crystal & symmetry & system & theory & remark & surface ionization energy [eV] & experiment \\
\hline
Sr2Cu2ZrSe5 & C2/m & (31-1) surface, ending in Cu over SrSe, from the bulk band edges & hybrid DFT (HSE06) & - & 4.5 & - \\
(01-12) Co2Sn3Te3 surface & R-3 & outermost layer Te, subsurface Sn3Te2, from the bulk band edges & DFT (r2SCAN) & - & 4.7 & - \\
Sb2Se3 (antimony selenide) & Fdd2 & (110) facet, outermost layer SbSe, subsurface Se, from the bulk band edges & hybrid DFT (HSE06) & - & 4.7 & Sb2Se3 (orthorhombic, Pbnm setting, Pnma): surface ionisation energy = 5.13 eV ((100) face, XPS valence band edge and secondary electron cut-off) \\
CaBi2F12 & P-1 & (001) surface, ending in F over F and BiF, from the bulk band edges & r2SCAN+rVV10 & - & 11.1 & - \\
In3AlSb4 & P-43m & (210) surface, ending in Sb over 2 In, from the bulk band edges & hybrid DFT (HSE06) & - & 4.5 & - \\
Tm2OS2 & P21/c & (10-2) surface, ending in S over Tm, from the bulk band edges & DFT (r2SCAN) & 4f levels left out & 5.9 & - \\
BaUO4 & Pbcm & (010) surface, ending in Ba over 2 O, from the bulk band edges & hybrid DFT (HSE06) & - & 5.0 & - \\
(023) GeNTe surface & C2/m & outermost layer a half layer of Te, subsurface Ge, Ge, 2 Te and Ge, from the bulk band edges & r2SCAN+rVV10 & - & 4.3 & - \\
KReO4 (potassium perrhenate) & I41/a & (001) facet & DFT (r2SCAN) & - & 8.0 & - \\
(110) MgAu2F8 surface & C2/m & outermost layer F, subsurface AuF, from the bulk band edges & r2SCAN+rVV10 & - & 9.5 & - \\
(100) La3Au3Bi4 surface & I-43d & outermost layer a half layer of La2Au2, subsurface 2 Bi, from the bulk band edges & hybrid DFT (HSE06) & - & 4.1 & - \\
HfZrO4 (HZO) & P21 & (102) facet, outermost layer ZrO, subsurface HfO, from the bulk band edges & DFT (r2SCAN) & - & 6.9 & - \\